HISS run on Al4InPAs4 (space group R3m) finished: calculated smallest valence-to-conduction band gap at the same k-point = 2.275 eV
SCAN run on HfLaSbO6 (space group P312) finished: calculated smallest valence-to-conduction band gap at the same k-point = 4.116 eV
HSE run on Ba3Na3AsSb2 (space group P-62m), (10-10) slab, film 7.2 angstroms in thickness finished: calculated smallest valence-to-conduction band gap at the same k-point = 0.735 eV
r2SCAN+D3(BJ)-ATM run on ZrCa6Se8 (space group Fm-3m), at 2 GPa finished: calculated smallest valence-to-conduction band gap at the same k-point = 1.919 eV
r²SCAN run on Al5Ga2P7 (space group R3m), under uniaxial strain of +2% in the [11-20] direction finished: calculated smallest valence-to-conduction band gap at the same k-point = 2.263 eV
GGA-PBEsol run on zirconium(IV) oxide (ZrO2) (space group P42/nmc), +3% shear deformation between [100] and [001] finished: calculated smallest valence-to-conduction band gap at the same k-point = 4.124 eV [observed: ZrO2 (tetragonal, P42/nmc): smallest direct gap = 5.87 eV (film, nanostructure, 5 nm layers in Al2O3 nanolaminate, Al2O3 absorption subtracted, optical transmission and reflection)]
AM05 run on KNaSrCaCl6 (space group R3) finished: calculated smallest valence-to-conduction band gap at the same k-point = 5.450 eV
LDA run on magnesium metagermanate (MgGeO3) (space group P4mm) finished: calculated smallest valence-to-conduction band gap at the same k-point = 2.571 eV [observed: MgGeO3 (Pbca): optical gap = 5.68 eV (polycrystal, 295 K, diffuse reflectance)]